DFT results

We ran r2SCAN meta-GGA on Ag-site Sn in chalcopyrite AgAlS2 (1 in 8) (remark: doubtful: the moment doesn't fit the electron count, so bands are partly filled on this k-mesh) and found that its calculated widest DOS gap near the Fermi level EF is 1.098 eV and its calculated highest occupied to lowest unoccupied eigenvalue gap is 0.000 eV. When undoped AgAlS2 (I-42d) is measured, the band gap is 3.13 eV (single crystal, room-temperature gap).
When Gd3GaO6 (space group Cmc2_1) is calculated with r2SCAN meta-GGA, the electron effective mass for density of states calculations is 0.56 m_e, the Nc at 300 K is 1e+19 cm^-3, the energy separation to the next conduction band of the same spin is 0.52 eV, the mh is 2.6 m_e, the density of states effective mass of holes is 4.2 m_e and the valence band effective density of states Nv at 300 K is 2.1e+20 cm^-3.
We ran r2SCAN meta-GGA on CaBi2Al2O7 (space group R32) and found that its Al 3p PDOS per atom integrated over occupied states is 0.7, its Al 3p-band center vs. VBM (occupied states) is -2.94 eV, its Bi 6s PDOS per atom integrated over occupied states is 1.6, its Bi 6s-band center vs. VBM (occupied states) is -7.76 eV, its Bi 6p PDOS per atom integrated over occupied states is 1.5 and its Bi 6p-band center vs. VBM (occupied states) is -2.80 eV.
When β-GaN is calculated with revPBE+D3, the cell parameter a is 4.512 Å. In the lab, it shows a = 4.51 Å (cubic).